Calculated properties

r2SCAN predicts that SrMg2(AsO4)2 (space group P-1, triclinic) (remark: without LO-TO splitting) has a highest optical phonon frequency at Γ of 902 1/cm.
When unstrained AlAs (F-43m) is measured, the volume is 22.67 Å³/atom (diffraction). PET-OMat-S (machine-learned potential) predicts that zinc-blende AlAs (space group F-43m) (-1.5% biaxial strain in the (001) plane) has a cell volume per atom of 23.2 Å3/atom.